DFT results

crystal & space group & case & method & remark & result & measured \\
\hline
tetragonal VPt8 & I4/mmm & T = 600 K & DFT-r2SCAN & - & phonon frequency below which 50% of the heat is carried 61 1/cm; phonon frequency below which 90% of the heat is carried 133 1/cm & - \\
tetragonal lanthanum oxytelluride & I4/mmm & - & MS2 & - & volume 22 A^3/atom & volume = 22.26 Å³/atom (diffraction) \\
Fm-3m Pd(111) on I41/a NbO2(101) & - & - & r2SCAN+rVV10 & this method failed a lab check: work of separation & work of interfacial separation 1.99 J m⁻² & - \\
tetragonal ZrSiS(001) deposited on TiO2(112) (I4_1/amd) & - & - & r2SCAN+rVV10 & this method failed a lab check: work of separation & work of interfacial separation 0.24 J m⁻² & - \\
Sn(PF6)F & P1 & interstitial F & r2SCAN+rVV10 with HSE06 band edges & - & zero-phonon line for electron capture in charge state 0 3.73 eV; lattice reorganization energy λ (e⁻ capture, initial q = 0) 1.95 eV; mean phonon energy Eph for capture of an electron by the 0 charge state 53 meV; lower limit of the Huang-Rhys parameter for electron capture at q = 0 37.1; classical NMP barrier (e⁻ capture, initial charge state 0) 0.41 eV; peak emission energy Eem for electron capture at charge 0 (if radiative) 1.78 eV & - \\
Ta3SiC2 & P63/mmc & - & DFT-r2SCAN & - & zz component of the Si electric-field-gradient tensor in its principal axis system -5.30 ×10²¹ V/m²; electric field gradient asymmetry η at the silicon nucleus 0.00; zz component of the C electric-field-gradient tensor in its principal axis system -0.07 ×10²¹ V/m²; electric field gradient asymmetry η at the carbon nucleus 0.00 & - \\
SrWF5 & C2/c & - & r2SCAN+U & - & magnetization M 0.0 μB/atom & - \\
tetragonal La2NiAu3Al4 & P-4m2 & - & DFT-r2SCAN & - & B0 104 GPa & - \\
B3 magnesium telluride & - & - & HISS & - & calculated HISS band gap 3.72 eV; calculated HISS minimum direct gap minus fundamental gap 0.00 eV & band gap = 3.4 eV (zincblende, direct, low temperature) \\
orthorhombic ScTi2 & Pmmn & - & DFT-r2SCAN & - & magnetization M 0.1 μB/atom & - \\
(001) orthorhombic Co4Ni3 surface & Immm & a half layer of Ni termination above Co, Ni, Co and Co & DFT-r2SCAN & - & Ni surface-atom displacement along the outward normal, referenced to the slab center -0.10 Å & - \\
tetragonal Ca2CuF6 & P4_2/mnm & - & r2SCAN+U & - & shortest Cu–F distance 1.94 Å; shortest Ca–F distance 2.20 Å & - \\
rhombohedral BFO & R3c & - & r2SCAN+U & - & calculated minimum direct energy gap 2.70 eV & - \\
EuB2O4 & Pbcn & - & DFT-r2SCAN & - & stiffness coefficient c44 18.4 GPa; stiffness coefficient c55 20.2 GPa; stiffness coefficient c66 77.2 GPa & - \\
monoclinic Ga4SnS7 & Pc & T = 300 K & DFT-r2SCAN & - & median phonon mean free path for heat conduction 37 nm; median heat-carrier speed 2.0 km/s; κ-weighted median phonon relaxation time 19 ps & - \\
orthorhombic Ca2IrCuN2 & Pmmm & - & DFT-HSE06 & - & lowest q = 0 optical phonon frequency ν_opt (minus sign if imaginary) 73.16 1/cm & - \\